Calculations on Ra2SrSc2O6 [I4/mmm] with r²SCAN yield a ΔE_hull of 0.0 meV atom⁻¹, a cohesive energy of 5.99 eV/atom, a mass density of 6.60 g/cm^3 and a heat of formation with spin-orbit effects included of -3.283 eV/atom.
Calculations on tetragonal Cs₂LiCuCl₆ [I4/mmm, no. 139] with r²SCAN+rVV10 yield a Cs 5p orbital occupancy per atom of 6.0, a centre of gravity of the occupied Cs 5p states with respect to the top of the valence band of -5.73 eV, a Cu 3d orbital occupancy per atom of 9.3, a centre of gravity of the occupied Cu 3d states with respect to the top of the valence band of -2.68 eV, a Cl 3p orbital occupancy per atom of 5.6 and a centre of gravity of the occupied Cl 3p states with respect to the top of the valence band of -1.35 eV.
With GGA-PBEsol, we obtain for ZnAlGaO4 [Imma] an ω_max(Γ) of the simulation cell of 713.4 cm^-1 and a mixing energy relative to ZnGa₂O₄ and ZnAl₂O₄ in the Fd3̄m structure of 7.106 meV atom⁻¹.
Measurements on SrCl2 (Fm-3m) find a band gap of 7.5 eV. With DD-RSH-CAM, we obtain for trigonal strontium chloride [P3̄m1, no. 164] a theoretical smallest valence-to-conduction band gap at the same k-point of 8.579 eV.
Calculations on monoclinic CaClI [C2/m, no. 12] with PBE0 yield a theoretical E_g of 6.28 eV.
With SevenNet-l3i5 (machine-learned potential), we obtain for rhombohedral Sn₅SSe₃Te [R3m, no. 160] a wavenumber of the lowest-lying optical phonon at the Brillouin zone centre (negative if imaginary) of 31.18 cm^-1.
Calculations on tetragonal TiV₅W₂ [I4/mmm, no. 139] with HISS yield an average volume per atom of 14.1 Å³/atom.
Calculations on triclinic CaZnFe(AsO₄)₂(O₂) [P1̄, no. 2] with r²SCAN+U yield a modulus of rigidity of 37.3 GPa, a modulus of elasticity of 94.8 GPa, a Poisson ratio of 0.27, a mass density of 4.25 g/cm^3, a K of 62.9 GPa and an elastic anisotropy (universal index) of 1.4.
With TM, we obtain for α-Sn [Fd-3m] (+2.4% biaxial strain in the (001) plane) a density of electronic states g(E) within roughly 0.2 eV on either side of the Fermi level of 0.055 states/eV per atom, a strain energy of 5.758 meV atom⁻¹ and a mean in-plane normal stress in the tension-positive convention of 1.120 GPa.
Calculations on a substitutional Mg impurity at the Ga site (MgGa) in monoclinic Ba₄Ga₂O₇ [P2₁/c, no. 14] (4e (0.07, 0.07, 0.2)) with HSE yield a (+/-) CTL above the VBM of 1.45 eV and a (+/-) CTL below the CBM of 3.60 eV.
Calculations on cubic Sr₂Ir₂O₇ [Fd3̄m, no. 227] with HSE yield a largest unsigned sphere-projected magnetic moment among iridium sites of 0.82 Bohr magnetons and a largest unsigned sphere-projected magnetic moment among oxygen sites of 0.26 Bohr magnetons.
With r²SCAN+U, we obtain for CsVF3 [Pm-3m] a ΔE_hull of 11 meV atom⁻¹ and a mass density of 5.09 g/cm^3.
Measurements on CuAlO2 (R-3m) find a bulk modulus of 200 GPa (high-pressure X-ray diffraction). With r²SCAN, we obtain for 2H delafossite cuprous aluminate a rate of change of the top mode's frequency with pressure of 4.7 cm-1/GPa, a −d ln ω_max/d ln V of 0.98, a minimum mode Grüneisen parameter γ_min (ω ≥ 50 cm-1) of -1.6 and a volumetric elastic modulus of 181 GPa.
Calculations on LaAsP4 [P21/m] (at 300 K) with r²SCAN yield an ω at 50% κ_ph accumulation (100 nm grains) of 63 cm^-1 and an ω at 90% κ_ph accumulation (100 nm grains) of 141 cm^-1.
Calculations on Ga5AlP4As2 [P3m1] with HSE12+SOC yield a theoretical E_g of 1.24 eV.
With r²SCAN with HSE06 band edges, we obtain for the NbSn/a-Al₂O₃ interface (remark: a learned potential made the glass; doubtful) a Φ_Bp of 3.94 eV.